In the laboratory, C14H14CuN4O8 (P-1, Z = 1, 130 K, diffraction) shows a cell volume of 372.9 Å³.
In the laboratory, YB6 (Pm-3m, Z = 1) shows a cell volume of 69.1 Å³.
In the laboratory, C9H8O4 (P-1, 42 atoms per cell, 150 K, diffraction) shows a cell volume of 422.1 Å³.
In the laboratory, HoMn2 (C14, P63/mmc, 12 atoms per cell, X-ray diffraction) shows a cell volume of 213.5 Å³.
In the laboratory, Er2Sn2O7 (Fd-3m, 88 atoms per cell, powder) shows a cell volume of 1109 Å³.
In the laboratory, NaCrS2 (rhombohedral, R-3m, hexagonal axes, Z = 3) shows a cell volume of 212.1 Å³.
In the laboratory, NaGdS2 (R-3m, hexagonal axes, Z = 3, 293 K, diffraction) shows a cell volume of 277.9 Å³.
According to lab measurements, Ru2Zr (hexagonal, P63/mmc, Z = 4, X-ray diffraction) has a cell volume of 193.3 Å³.
In the laboratory, CoRh2O4 (Fd-3m, 56 atoms per cell, powder, diffraction) shows a cell volume of 613 Å³.
According to lab measurements, CeRh3 (Cu3Au type, Pm-3m, 4 atoms per cell) has a cell volume of 64.58 Å³.
According to lab measurements, Li2CdPb (Fm-3m, 16 atoms per cell, diffraction) has a cell volume of 299.4 Å³.
According to lab measurements, MoBe2 (MgZn2 type, P63/mmc, 12 atoms per cell) has a cell volume of 124.6 Å³.
According to lab measurements, Ni3P (Ni3P type, I-4, 32 atoms per cell) has a cell volume of 351.6 Å³.
In the laboratory, Ti3Al (α2, D0_19, P63/mmc, 8 atoms per cell, at 25 at.% Al) shows a cell volume of 133.1 Å³.
According to lab measurements, TbInAg2 (Fm-3m, 16 atoms per cell, diffraction) has a cell volume of 327.9 Å³.
In the laboratory, KRuO4 (I41/a, 24 atoms per cell, 280 K, neutron powder diffraction) shows a cell volume of 407.9 Å³.
According to lab measurements, TiBe (B2, CsCl type, Pm-3m, 2 atoms per cell, metastable phase, approximate stoichiometry) has a cell volume of 25.41 Å³.
According to lab measurements, UB2O6 (C2/c, Z = 4, diffraction) has a cell volume of 462.7 Å³.
According to lab measurements, BaSeO4 (Pnma, 24 atoms per cell, 293 K, diffraction) has a cell volume of 375.1 Å³.
According to lab measurements, La2Co7 (β, Gd2Co7 type, R-3m, hexagonal axes, Z = 6) has a cell volume of 829.7 Å³.
According to lab measurements, Sr3TaGa3Si2O14 (P321, Z = 1, diffraction) has a cell volume of 302.4 Å³.
According to lab measurements, UIr2 (MgCu2 type, Fd-3m, 24 atoms per cell) has a cell volume of 420.9 Å³.
In the laboratory, ScRh (Pm-3m, Z = 1, diffraction) shows a cell volume of 32.89 Å³.
According to lab measurements, Co (Fm-3m, 4 atoms per cell) has a cell volume of 44.36 Å³.
In the laboratory, LaPd2Si2 (ThCr2Si2-type tetragonal, I4/mmm, 10 atoms per cell, powder X-ray diffraction) shows a cell volume of 181 Å³.
According to lab measurements, H8PtC2N2O3 (P212121, 64 atoms per cell, 298 K, diffraction) has a cell volume of 578.7 Å³.
In the laboratory, KH2PO4 (tetragonal, room-temperature form, I-42d, 32 atoms per cell, 298 K) shows a cell volume of 387.4 Å³.
According to lab measurements, ZrRu (Pm-3m, Z = 1, diffraction) has a cell volume of 34.42 Å³.
According to lab measurements, UV2O8 (Pnma, 44 atoms per cell, diffraction) has a cell volume of 699.7 Å³.
In the laboratory, PtC5N3H9Cl2 (Pca21, 80 atoms per cell, 150 K, diffraction) shows a cell volume of 862.6 Å³.
In the laboratory, Ru (P63/mmc, 2 atoms per cell, 293 K, graphical extrapolation from 303 K, X-ray diffraction) shows a cell volume of 27.1 Å³.
According to lab measurements, TlHgCl3 (Pnma, 20 atoms per cell, powder X-ray diffraction) has a cell volume of 560 Å³.